[DFT (r2SCAN)] lanthanum chromium oxide LaCrO₄ (I4₁/a, #88): average volume per atom = 13.4 Å³/atom
[DFT (r2SCAN)] titanium vanadium gold nitride Ti₂V₂Au₆N₃ (R3̄m, #166): average volume per atom = 13.5 Å³/atom
[r²SCAN+U] calcium tantalum tungsten oxide CaTaWO₆ (P4₂nm, #102): average volume per atom = 12.5 Å³/atom
[r²SCAN+rVV10] Ba₂Sn₃Bi₂ intermetallic (C2/m, #12): average volume per atom = 34.6 Å³/atom
[hybrid DFT (HSE06)] ZnSnSbP (Cc, #9): average volume per atom = 26.9 Å³/atom
[DFT (r2SCAN)] KCu(CO₃)F (Pmc2₁, #26): average volume per atom = 12.8 Å³/atom; vs experimental value: volume 12.87 Å³/atom (diffraction)
[r²SCAN+rVV10] RuAsSe (P2₁/c, #14): average volume per atom = 17.5 Å³/atom
[DFT (r2SCAN)] Y6C2AsSe3 (C2/m): average volume per atom = 21.6 Å³/atom
[DFT (r2SCAN)] Y₃Pt₂Hg₃ intermetallic (P6̄2m, #189): average volume per atom = 22.9 Å³/atom
[DFT-PBEsol] BeZnSTe (R3m), -0.8% uniaxial strain along [0001]: average volume per atom = 20.8 Å³/atom
[r²SCAN+rVV10] Y₇As₃Se₆ (C2/m, #12): average volume per atom = 27.2 Å³/atom
[DFT (r2SCAN)] Y2N (R-3m): average volume per atom = 21.2 Å³/atom
[DFT (r2SCAN)] Y₁.₄₆₇Al₂.₅₃₃C₃ (R3̄m, #166), random alloy (remark: The cell didn't keep the structure that is given, since its atoms moved up to 1.5 Å from their sites, so its values are those of a distorted form): average volume per atom = 14.3 Å³/atom
[DFT (r2SCAN)] SrCa2Sn4 (Immm): average volume per atom = 31.6 Å³/atom
[r²SCAN+rVV10] C₆H₁₂Cl₂HgN₄Te₃ (P1̄, #2): average volume per atom = 13.8 Å³/atom
[DFT (r2SCAN)] potassium zirconium nitride KZr₃N₄ (R3̄m, #166): average volume per atom = 13.7 Å³/atom
[DFT (r2SCAN)] Au5Ga (Cmmm): average volume per atom = 17.3 Å³/atom
[EAM (force field)] Ag (Im3̄m, #229): average volume per atom = 17.7 Å³/atom; vs experimental value: Ag (Fm-3m): volume 17.06 Å³/atom (diffraction)
[MS2] silver tantalum oxide AgTaO₃ (R3c, #161): average volume per atom = 12.0 Å³/atom; vs experimental value: volume 12.10 Å³/atom (diffraction)
[DFT (r2SCAN)] Sc₂Tc₃Ni intermetallic (R3̄m, #166): average volume per atom = 16.0 Å³/atom
[DFT (r2SCAN)] strontium iridium silicide Sr₂IrSi (Amm2, #38): average volume per atom = 27.7 Å³/atom
[MACE-MPA-0 (machine-learned potential)] Ru6SiSb (P4/mmm): average volume per atom = 14.5 Å³/atom
[DFT (r2SCAN)] KPa(AsO₄)₂ (P3̄m1, #164): average volume per atom = 17.3 Å³/atom
[DFT (r2SCAN)] magnesium copper silicide MgCuSi (P6₃/mmc, #194): average volume per atom = 15.4 Å³/atom
[DFT (r2SCAN)] tantalum niobium molybdenum phosphide Ta₂Nb₂MoP₅ (P6̄m2, #187), P-6m2 order with 20% unlike pairs: average volume per atom = 15.6 Å³/atom
[rSCAN] L12 Pd3Sn (Pm-3m), +3% biaxial strain in the (110) plane: average volume per atom = 16.6 Å³/atom; vs experimental value: unstrained Pd3Sn (Pm-3m): volume 15.71 Å³/atom (diffraction)
[DFT-PBEsol] ordered Ba₁.₇₅Sr₀.₂₅GeAs₂ (P1, #1): average volume per atom = 29.9 Å³/atom
[TPSS] Al₃AsSb₂ (P3m1, #156), at 2 GPa: average volume per atom = 26.7 Å³/atom
[WC] LaO2 (I41/amd): average volume per atom = 20.6 Å³/atom
[r²SCANh] Zn₁₂W₁₁SeO₄₈ (C2, #5): average volume per atom = 10.8 Å³/atom
[DFT (r2SCAN)] Pd₄Cd₅ intermetallic (I4/mmm, #139): average volume per atom = 17.5 Å³/atom
[DFT (r2SCAN)] ZrTaMn₄ intermetallic (R3m, #160): average volume per atom = 15.4 Å³/atom